Simulation summary

KBeP (Pnma) by r²SCAN → average volume per atom 23 A^3/atom
3C-aluminum nitride, P = 3 GPa by LAK → electron effective mass 0.39 m_e
MnCo4Ga5 (P4/mmm) by r²SCAN → ρλ along the worst axis 42.6 ×10⁻¹⁶ Ω m²
PdBr2 (palladium(II) bromide) (Pa-3) by PET-OMat-S (machine-learned potential) → average volume per atom 23 A^3/atom [lab value: PdBr2 (C2/c): volume 27.39 Å³/atom (diffraction)]
Ba3Ag4Au4 (Immm), (110) surface by r²SCAN → work function φ 2.9 eV
Ba2CaTaO6 (C2/m) by r²SCAN → N_5d(EF) of Ba in states/(eV·Ba atom) 0.064, N_3d(EF) of Ca in states/(eV·Ca atom) 0.023, N_5d(EF) of Ta in states/(eV·Ta atom) 0.010, N_2p(EF) of O in states/(eV·O atom) 0.90
Na4MgIn2GeSe2S6 (P2/m) by r²SCANh → calculated min. direct gap 1.28 eV, calculated band gap including spin-orbit coupling 1.03 eV, density 3.84 g cm⁻³, energy relative to competing phases 78 meV per atom
FePdAu (C2/m) by r²SCAN → net magnetization 0.92 T, spin polarisation P(EF) -42 %
TaCr3Pt12 (P4/mmm) by r²SCAN → N_5d(EF) of Ta in states/(eV·Ta atom) 0.29, N_3d(EF) of Cr in states/(eV·Cr atom) 1.52, N_5d(EF) of Pt in states/(eV·Pt atom) 0.92
NaLaNiWO6 (P2_1/m), (100)-oriented surface, outermost layer 2 O, subsurface O and Na, from the bulk band edges by r²SCAN+U → surface ionization potential 6.5 eV
CaLu2O4 (Cmcm) by GGA-PBEsol → average volume per atom 13 A^3/atom [lab value: CaLu2O4 (Pnma): volume 13.29 Å³/atom (diffraction)]
Ca2CN2I2 (C2/m) by r²SCAN → min. optical phonon freq. at Γ (imag. as negative) 51.04 cm-1, lattice thermal conductivity (κxx + κyy + κzz)/3 at 300 K 3.075 W m⁻¹ K⁻¹, directionally averaged lattice thermal conductivity at 300 K without isotope scattering 3.080 W m⁻¹ K⁻¹
SrTl2 (P63/mmc) by r²SCAN → ε″ (interband, 0.5 eV) 26, ε″ (interband, 0.75 eV) 24, ε″ (interband, 1 eV) 25, ε″ (interband, 1.25 eV) 31, ε″ (interband, 1.5 eV) 45, ε″ (interband, 2 eV) 32
Ag2ZnGaF7 (Imma) by HSE → calculated band gap Eg 3.5 eV
Ca2PdNiZn (Imm2) by PET-OMat-S (machine-learned potential) → min. optical phonon freq. at Γ (imag. as negative) 90.97 cm-1
YPt3Ni2 (P6/mmm), cobalt substitutional on nickel, 1/12 substitution by r²SCAN → D(E) averaged from about 0.4 eV below to about 0.4 eV above EF 0.791 states/eV per atom, spin polarization around the Fermi energy -0.26 %, cell spin magnetic moment 0.331 Bohr magnetons, maximum local spin moment 1.848 Bohr magnetons